The electron affinity of cobalt is 64 kJ/mol. The electron affinity of nickel is 112 kJ/mol. Copper's electron affinity is 119 kJ/mol. Zinc has no positive electron affinity: its atomic anion is unbound. The measured electron affinity of gallium is 29 kJ/mol. The electron affinity of germanium is 119 kJ/mol. The electron affinity of arsenic is 78 kJ/mol. The electron affinity of selenium is 195 kJ/mol. Bromine has an electron affinity of 325 kJ/mol. What is the electron affinity of krypton? It is zero or negative, since the atom doesn't bind an extra electron.